crystal, space group, system, method, result, experiment
RuTcI6, R3, -, r2SCAN+rVV10, average volume per atom 33.3 Å^3/atom, -
RbK₂As₇, P1̄, -, r2SCAN+rVV10, D_calc 3.51 g/cc; atomization energy per atom 2.84 eV/atom, -
cesium hexafluorogermanate (Cs₂GeF₆), Fm3̄m, -, r2SCAN, average volume per atom 20.2 Å^3/atom, volume 20.18 Å³/atom (diffraction)
LiBaRh, R3̄m, -, r2SCAN, average volume per atom 34.3 Å^3/atom, -
ordered In₀.₅Ga₀.₅S, C2/c, -, r2SCAN+rVV10, calculated minimum vertical gap between the valence and conduction bands 0.99 eV, -
boron nitride (BN), P6̄m2, -2% biaxial strain in the (0001) plane, rev-vdW-DF2, energy difference ΔE with respect to the unstrained lattice 25.53 meV/atom; ⟨σ_∥⟩ (tension positive) -23.88 GPa, -
LuTl₃, Pm3̄m, -, PBE, average volume per atom 26.9 Å^3/atom, volume 24.94 Å³/atom (diffraction)
ordered Cs₀.₅Na₀.₅Ge, C2/c, -, "a learned potential, which relaxed it where DFT didn't", equilibrium volume predicted by a machine-learned interatomic potential 33.86 Å^3/atom; formation energy from geometry optimization with a machine learning interatomic potential alone -0.208 eV/atom; energy above the convex hull after relaxation with a machine-learned potential alone 18 meV/atom, -
Cu₄InSn, F4̄3m, -, r2SCAN, D_calc 9.02 g/cc; energy relative to competing phases 54 meV/atom; atomization energy per atom 3.50 eV/atom; D(E_F) 0.22 per eV per atom, -
Zr₂PbP, R3̄m, -, r2SCAN+rVV10, D_calc 8.02 g/cc; atomization energy per atom 5.59 eV/atom; D(E_F) 0.706 per eV per atom, -
Nb₅B₃C, Cmcm, -, "PBEsol, quasi-harmonic to first order", thermodynamic Gruneisen parameter γ_th from PBEsol at room temperature 1.43; PBEsol temperature derivative of pressure at constant volume at room temperature 3.76 MPa/K, -
BaMg2Sb2, P-3m1, -0.8% biaxial strain in the (0001) plane, HSE06@PBE, calculated electronic band gap 1.40 eV, -
HfNbC2, P4/mmm, -, PET-OMat-S (machine-learned potential), lowest Γ-point phonon frequency excluding acoustic modes (imaginary reported as negative) 185.2 cm-1, -
CrMnB₈, P2₁2₁2, -, PBE, shear modulus 255.3 GPa; Young's modulus 583 GPa, -
Zr₆FeSb₂, P6̄2m, -, r2SCAN, maximum atomic magnetic moment μ_max 2.03 μ_B; saturation magnetization 0.00 T; magnitude of the spin polarisation P at the Fermi energy 0.0 %; energy of the lowest non-ferromagnetic order relative to the ferromagnetic state -5 meV per magnetic atom, -
CsTiF₅, P4/m, -, r2SCAN, E_form -3.58 eV/atom, -